First-principles data

With DFT-HSE06, we obtain for As1 Ca1 Na1 [F-43m] a calculated direct gap Eg^dir of 2.43 eV.
Calculations on Cs2 Na1 O6 Os1 [Fmm2] with DFT-r2SCAN yield a ρ_calc of 5.62 g cm⁻³ and a cohesive energy (E_coh) of 4.17 eV atom⁻¹.
With DFT-PBEsol, we obtain for zinc blende silicon carbide (+2% [110] uniaxial strain) (remark: doubtful: the result may have an error that comes from the set-up or the analysis) an electron band mass of 0.30 m_0. When unstrained SiC (zincblende, F-43m) is measured, the electron mass is 0.31 m_e.
With DFT-r2SCAN, we obtain for Ag2 Tl1 Zr2 [I4/mmm] a formation enthalpy of -0.06 eV atom⁻¹.
Calculations on Nd4As5Te3 [Pm] with r2SCAN+rVV10 yield a largest intraband plasma frequency of 2.47 eV and a plasma frequency ratio (largest/intermediate) of 1.5.
Calculations on ScAg2Al [Fm-3m] with DFT-PBEsol yield an intrinsic (phonon-limited) resistivity along the easy transport direction at 300 K of 18.10 μΩ·cm, a ratio of the largest to the smallest principal resistivity of 1.00, a phonon-limited electrical resistivity at 77 K from the Ziman formula of 3.41 μΩ·cm, a phonon-limited (1/ρ)(dρ/dT) at T = 300 K of 0.35 % per K, an electron mean free time in the Drude model at 300 K of 11.4 fs and a Drude plasma frequency ωp from PBEsol of 4.86 eV.
Calculations on Al1 In1 P2 [P-4m2] with DFT-PBEsol yield a c13 of 59.39 GPa, a c33 of 107.2 GPa, a c44 of 49.78 GPa, a Hill-averaged Poisson ratio of 0.287, a theoretical Vickers hardness (Hv, empirical model) of 5.738 GPa and a vL (polycrystal) of 5.847 km s⁻¹.
Calculations on zinc blende boron phosphide [F-43m] (biaxial ε∥ = +1.2%, (001) plane) with PET-OMat-S (machine-learned potential) yield a directionally averaged lattice thermal conductivity κL at 300 K of 370.9 W m-1 K-1, a phonon thermal conductivity perpendicular to the c-axis at 300 K of 370.9 W m-1 K-1, a c-axis κ_lat at 300 K of 370.9 W m-1 K-1 and an average κL at 300 K (isotopically pure) of 411.9 W m-1 K-1. In experiments on unstrained BP (F-43m), the thermal conductivity is 350 W/(m K) (300 K) and the thermal conductivity is 490 W/(m K).
With DFT-PBEsol, we obtain for Na1 Sr1 [Pm-3m] a ρ_calc of 2.078 g cm⁻³, a ⟨dNN⟩ of 3.858 angstrom, a cell parameter a of 4.454 angstrom and a mean bond length between the Na site and its 8 nearest neighbours of 3.858 angstrom.
Calculations on Al2 As1 Sb1 [Cm] with PET-OMat-S (machine-learned potential) yield a volume of 26.8 Å^3/atom.
Calculations on LaTcRh2Ga2 [Cmmm] with DFT-r2SCAN yield a ρ_calc of 9.04 g cm⁻³, a cohesive energy (E_coh) of 5.04 eV atom⁻¹ and a density of states at the Fermi level of 0.646 per eV per atom.
Calculations on Mg1 O2 Zn1 (11-20) [R-3m] (slab thickness = 7.5 Å) with DFT-PBE yield a calculated bandgap of 0.98 eV. When Mg1 O2 Zn1 (alloy, P63mc) is measured, the band gap is 4.5 eV (film).